{"compound": "VPt8", "space_group": "I4/mmm", "method": "DFT (r2SCAN)", "states at the Fermi level per eV per atom of its element (V 3d)": 0.92, "states at the Fermi level per eV per atom of its element (Pt 5d)": 0.95}
{"compound": "Sc2RuGe2", "space_group": "P4/mbm", "method": "DFT (r2SCAN)", "states at the Fermi level [per eV per atom]": 0.42}
{"compound": "Ta5Si3 (211) (I4/mcm) grown on Pt2Te3 (0001) (R-3m)", "method": "r²SCAN+rVV10", "work of separation [J/m²]": 1.40, "shortest distance across [Å]": 2.68, "contact potential [eV]": -0.33}
{"compound": "InTeS", "space_group": "P21/c", "method": "G0W0@r²SCAN", "calculated band gap by G0W0 [eV]": 0.70}
{"compound": "Ag2Sn2Bi", "space_group": "P4/mbm", "method": "DFT (r2SCAN)", "width of hyperbolic range [eV]": 0.00, "mean interband ε2 from 800 to 2500 nm": 85}
{"compound": "ullmannite-type IrSbSe (110)", "system": "Se-terminated, with Ir2SbSe beneath, from the bulk band edges", "method": "DFT (r2SCAN)", "surface electron affinity [eV]": 3.85}
{"compound": "Ta6MoIr", "space_group": "I4/mmm", "method": "DFT (r2SCAN)", "energy of formation [eV per atom]": -0.32}
{"compound": "Ga8B4AsPSb10", "space_group": "Cm", "method": "PET-OMAD-S (machine-learned potential)", "elastic Debye temperature [K]": 282.4}
{"compound": "Ba4B2ON4", "space_group": "Cmce", "system": "carbon on the nitrogen site", "method": "r²SCAN with HSE06 band edges", "emission width at 300 K (electron capture at charge 0) [eV]": 0.55}
{"compound": "SrCrF4", "space_group": "C2/c", "method": "r²SCAN+U", "elastic constant (C11) [GPa]": 145, "elastic constant (C12) [GPa]": 31.5, "elastic constant (C13) [GPa]": 36.5, "elastic constant (C22) [GPa]": 82.7, "elastic constant (C23) [GPa]": 39.4, "elastic constant (C33) [GPa]": 70.5}
{"compound": "Ba3P3O10Cl", "space_group": "Pca21", "method": "DFT (r2SCAN)", "volume [Å³ per atom]": 16.7, "lab value": "volume = 16.64 Å³/atom (293 K, diffraction)"}
{"compound": "RhS2", "space_group": "Pa-3", "method": "DFT (r2SCAN)", "rms displacement along one axis at 298 K (Rh) [Å]": 0.074, "rms displacement along one axis at 298 K (S) [Å]": 0.077}